Computed values

compound	space group	system	method	remark	result	expt.
Mg14ZnCoO16	P4/mmm	-	r²SCAN+U	-	rms displacement along one axis at 0 K (Mg) 0.047 Å; rms displacement along one axis at 0 K (Zn) 0.039 Å; rms displacement along one axis at 0 K (Co) 0.038 Å; rms displacement along one axis at 0 K (O) 0.051 Å	-
La5Li4Se7	#164	-	r²SCAN+rVV10	-	net magnetic moment 0.00 μB per atom	-
Si2Sb2Te3Se3	P1	-	LDA	-	mean electron effective mass 0.12 electron masses	-
Pt5Zn	#65	-	r2SCAN	-	states at the Fermi level per eV per atom of its element (Pt 5d) 0.84; states at the Fermi level per eV per atom of its element (Zn 3d) 0.010	-
K2AgAuTe2	P-6m2	-	N12	-	lowest optical phonon at the zone centre (negative if imaginary) 40.47 cm⁻¹	-
Nb2Ir2InSb	I-42d	electrons	r²SCAN with spin–orbit coupling	The undoped crystal's own electrons and holes change the coefficient by 10 μV/K or more up to 10¹⁸ per cm³ at 600 K and up to 10¹⁹ at 900 K, and the second set's often at heavier doping and lower temperature too. Those values hang on the gap, and on giving electrons and holes the same relaxation time. HSE06 gives these bands a gap of 1.00 eV	Seebeck coefficient at 300 K (doping 1e+18 per cm³) -433 μV/K; Seebeck coefficient at 300 K (doping 1e+19 per cm³) -248 μV/K; Seebeck coefficient at 300 K (doping 1e+20 per cm³) -99 μV/K; Seebeck coefficient at 300 K (doping 1e+21 per cm³) -23 μV/K	-
tetragonal BaTiO3 (100) on a NbFeSb (110) substrate	-	-	r²SCAN+rVV10	-	work of separation 1.70 J/m²; shortest distance across 1.97 Å; interface dipole 0.10 eV	-
C2H12B2N2	#14	-	r²SCAN+rVV10	doubtful	mean electron effective mass 1.26 electron masses	-
Be2S3Zn	#43	point defect Zn_{S}, Wyckoff 16b, (x, y, z) = (0.02, 0.08, 0.62)	DD-RSH-CAM	-	transition level above valence band (+2/+1) 2.52 eV; transition level below conduction band (+2/+1) 2.17 eV; transition level above valence band (+1/0) 2.99 eV; transition level below conduction band (+1/0) 1.70 eV; transition level above valence band (0/-1) 3.71 eV; transition level below conduction band (0/-1) 0.98 eV	-
Pb3Sn2Te6Zn	#12	-	r2SCAN	-	lowest optical phonon at the zone centre (negative if imaginary) -75.01 cm⁻¹	-
CDyRu2Si	#63	(100) slab, CDyRu2Si-terminated, with CDyRu2Si beneath	r2SCAN	-	work function 4.10 eV	-
MgO3V	#62	-	r²SCAN+U	-	volume 9.5 Å³ per atom	MgO3V (Cmmm): volume = 13.88 Å³/atom (diffraction)